Simulation summary

Compound; Space group; Case; Functional; Remark; Result; experiment
Nd4Ni3O8; I4/mmm; (001) slab, outermost layer half a layer of NiO2, subsurface Nd; r2SCAN+U; -; "mean surface energy γ 1.36 J m-2; offset of the empty surface band minimum below the bulk CBM 0.19 eV; mean tensile surface stress averaged over in-plane directions 0.3 N/m"; -
Y3CuO6; P-1; Zr_Y center, 1a site (0, 0, 0), in equilibrium with the host's decomposition products; r2SCAN with HSE06 band edges; further charges may be stable; E_f(q = +1, E_F = E_VBM) -1.06 eV; -
Sc2Si; P4/nmm; -; r²SCAN; -; "CIE 1976 lightness 78; CIELAB a* (+ red, − green) 0.00; b* 2; metric chroma C*_ab 2"; -
Cs5NbO4F2; Amm2; -; r2SCAN+rVV10; -; calculated band gap 4.16 eV; -
Pbam Ru5Si3(100) on R-3c Al2O3(0001); -; -; r2SCAN+rVV10; -; "minimum interfacial distance 1.85 angstrom; potential step due to the interface dipole 0.743 eV"; -
BiAl(BO3)2; R-3; -; the study of doping limits (r2SCAN, against HSE06's band edges); -; "E_F − E_V at the p-type doping limit 0.92 eV; upper limit of the Fermi level under n-type doping, measured down from the CBM 1.95 eV"; -
TiMo3N4; P-6m2; -; PET-OMAD-S (machine-learned potential); -; atomic volume 9.7 Å³/atom; -
ZrAgZn14; Amm2; -; r²SCAN; -; "reflection dip wavelength λ_dip 630 nm; minimum reflectance of the dip 69 %"; -
Y2RuSnSi; C2/m; 99Ru Mössbauer spectrum; r²SCAN; -; "isomer shift (IS) at the Ru site relative to Ru metal -0.35 mm/s; electric quadrupole interaction parameter eQV_zz for ruthenium 0.29 mm/s; ruthenium electric field gradient (V_zz) 3.81 ×10²¹ V/m²; EFG asymmetry (Ru) 0.49"; -
TaNO; C2/m; -1.2% biaxial strain in the (100) plane; r2SCAN+SOC; -; atomic volume 13.3 Å³/atom; unstrained TaNO (C2/m): volume = 13.51 Å³/atom (diffraction)
Fe2B7; Pbam; -; r²SCAN; the magnetic order is undecided; total magnetic moment per atom 0.00 Bohr magnetons per atom; -
MgV2O5; Cmcm; at T = 600 K; r2SCAN+U; -; "a-axis phonon thermal conductivity κ_ph 3.8 W/(m K); lattice thermal conductivity along [010] 2.5 W/(m K); lattice thermal conductivity κ_l in the c direction 3.5 W/(m K)"; -
KNaLaAg(BO3)2; P21/c; -; HSE06; -; heat of formation -2.33 eV per atom; -
Ti2CTe; P63/mmc; -; r²SCAN; -; "real dielectric function ε_1(633 nm) 3.0; absorptive part ε_2 of the complex permittivity for 633 nm light 13"; -
CaPdCu4; F-43m; -; r²SCAN; -; "interband imaginary permittivity ε″ at 0.5 eV 4.6; interband imaginary permittivity ε″ at 0.75 eV 47; interband imaginary permittivity ε″ at 1 eV 89; interband imaginary permittivity ε″ at 1.25 eV 39; interband imaginary permittivity ε″ at 1.5 eV 18; interband imaginary permittivity ε″ at 2 eV 14"; -
KAgZrTe3; P21/m; -; r2SCAN+rVV10 shifted to the HSE06 gap; -; "refractive index extrapolated to infinite wavelength 3.14; ion-clamped dielectric constant 9.88; refractive index at a wavelength of 589 nm 3.66; Δn (long-wavelength limit) 0.576; Δn(589 nm) 1.141; threshold energy for direct absorption of 1 per micrometer 0.90 eV"; -
Li2TaNbO6; R3; -; r²SCAN; -; "bulk/shear modulus ratio 1.58; speed of longitudinal sound waves 6.17 km s⁻¹; shear wave velocity 3.62 km s⁻¹; Debye velocity 4.01 km s⁻¹; Θ_D 545 K; glass limit of κ_lat 1.6 W/(m K)"; -
YbNi2Ge; P63/mmc; -; r²SCAN; -; "unscreened Drude plasma frequency ħω_p 4.73 eV; smallest principal value of unscreened ħω_p 3.73 eV; energy of the lowest plasmon mode 14.17 eV; plasmonic figure of merit −ε′/ε″ at 633 nm 0.61; fraction of incident sunlight absorbed by an opaque specimen 37 %; visible light transmission (VLT) through a 10 nm film 43 %"; -
Rh2O3(II)-type Al2O3; -; V_O center, multiplicity 4, Wyckoff letter c, fractional position 0, 0.95, 0.25; HSE06; further charges may be stable; "(2+/+) level relative to the valence band maximum 4.12 eV; (2+/+) level's depth below the conduction band minimum 3.37 eV; (+/0) level relative to the valence band maximum 4.26 eV; (+/0) level's depth below the conduction band minimum 3.23 eV"; -
TaNb6Mo; Cmmm; -; r²SCAN; -; "elastic tensor component C11 273 GPa; elastic tensor component C12 142 GPa; elastic tensor component C13 146 GPa; elastic tensor component C22 228 GPa; elastic tensor component C23 195 GPa; elastic tensor component C33 231 GPa"; -
LaZnFeTiO6; Pc; -; r2SCAN+U; -; atomic volume 12.1 Å³/atom; -
ScMg4Cu5; P4/mmm; -; r²SCAN; metallic, and in good metals electrons carry most of the heat; "bulk/shear modulus ratio 1.83; speed of longitudinal sound waves 5.25 km s⁻¹; shear wave velocity 2.95 km s⁻¹; Debye velocity 3.28 km s⁻¹; Θ_D 391 K; glass limit of κ_lat 0.99 W/(m K)"; -
La5Sb4Te; Immm; -; r2SCAN+rVV10; -; "visible light transmission (VLT) through a 10 nm film 39 %; hyperbolic spectral bandwidth Δ(ħω) 0.00 eV; average interband ε₂ between 800 and 2500 nm 1.8"; -
Mg2SnO4; Pbam; at T = 600 K; r²SCAN; -; "lattice thermal conductivity 5.1 W/(m K); monoisotopic lattice thermal conductivity 5.1 W/(m K); phonon thermal conductivity for a grain size of 100 nm 4.2 W/(m K); lattice thermal diffusivity α_L 1.5 mm²/s; constant-volume volumetric heat capacity ρc_v 3.45 MJ/(m³ K); anharmonic phonon linewidth as a percentage of phonon frequency (weighted by heat capacity) 4.5"; -
Cs2BaCaBr6; Pmmn; -; r2SCAN+rVV10; -; atomic volume 42.0 Å³/atom; -
Sb3Se4; C2/m; -; r2SCAN+rVV10; -; "plasma energy ħω_p 2.67 eV; root mean square (RMS) electron velocity on the Fermi surface 5.40 ×10⁵ m/s; ρ_0λ product 39.6 ×10⁻¹⁶ Ω m²; ω_p,min 1.35 eV; maximum plasma frequency 3.28 eV; ρλ along the most favorable axis 27.8 ×10⁻¹⁶ Ω m²"; -
YOsGe3; I4mm; -; optB88-vdW+U; -; calculated band gap 0.00 eV; -
Ir(100) (Fm-3m) with a LaOCl(001) (P4/nmm) overlayer; -; -; r2SCAN+rVV10; "an idealized interface; this method failed its lab check"; "inverse interfacial capacitance density at fixed ionic positions -1.3 m²/F; frozen-ion interfacial contribution to the equivalent oxide thickness -0.4 angstrom"; -
Al7BN8; Cm; (001) surface; r²SCAN; -; γ_surf 2.00 J m-2; -
CuSiO3; Pnma; -; r²SCAN; -; calculated band gap 1.59 eV; CuSiO3 (dehydrated dioptase, R-3): band gap = 3.52 eV (powder, 300 K, UV-VIS reflectance)
Rh4Zn3Al; Im-3m; spin-orbit: if heavy; r²SCAN; -; "r2SCAN electron-phonon resistivity at 300 K in the lowest-resistivity direction, including any SOC correction 4.66 uOhm cm; maximum-to-minimum directional resistivity ratio from r2SCAN with any spin-orbit coupling correction 1.00; phonon-limited resistivity at 77 K from the Ziman formula (r2SCAN, including any spin-orbit correction) 0.73 uOhm cm; (1/ρ)(dρ/dT) of the phonon-limited resistivity at 300 K in r2SCAN with any SOC correction 0.362 % per K; Drude momentum relaxation time of electrons at 300 K in r2SCAN, with any spin-orbit coupling correction included 26.6 fs; Drude plasma frequency from r2SCAN, SOC-corrected where applicable 6.28 eV"; -
RbEr(SO4)2; P-3; -; r²SCAN; -; heat of formation -2.27 eV per atom; -